orthorhombic ScCr6Ge6 [#38] / r²SCAN / a-axis CTE at 300 K 8.8 ppm/°C / α_b (300 K) 23.0 ppm/°C / lattice thermal expansion coefficient (1/c)(dc/dT) at 300 K 22.0 ppm/°C
CdI2-type titanium ditelluride / r2SCAN+rVV10 / a-axis CTE at 300 K 14.1 ppm/°C / α_b (300 K) 14.1 ppm/°C / lattice thermal expansion coefficient (1/c)(dc/dT) at 300 K 22.0 ppm/°C
tetragonal silica [#122] / r²SCAN / a-axis CTE at 300 K 15.1 ppm/°C / α_b (300 K) 15.1 ppm/°C / lattice thermal expansion coefficient (1/c)(dc/dT) at 300 K -7.0 ppm/°C; vs expt.: SiO2 (low quartz, P3121): linear thermal expansion coefficient 14 10⁻⁶/K (along c, 273 to 833 K); SiO2 (α-quartz, P3121): linear thermal expansion coefficient 13.2 10⁻⁶/K (single crystal, in the basal plane)
Co2AlSi2 [P-3m1] / r²SCAN / a-axis CTE at 300 K 12.0 ppm/°C / α_b (300 K) 12.0 ppm/°C / lattice thermal expansion coefficient (1/c)(dc/dT) at 300 K 3.8 ppm/°C
hexagonal GeSb2Te4 [R-3m] / r2SCAN+rVV10 / a-axis CTE at 300 K 22.0 ppm/°C / α_b (300 K) 22.0 ppm/°C / lattice thermal expansion coefficient (1/c)(dc/dT) at 300 K 17.0 ppm/°C; vs expt.: GeSb2Te4 (alloy, 21-layer polytype, R-3m): linear thermal expansion coefficient 16.7 10⁻⁶/K (295 K, synchrotron powder X-ray diffraction)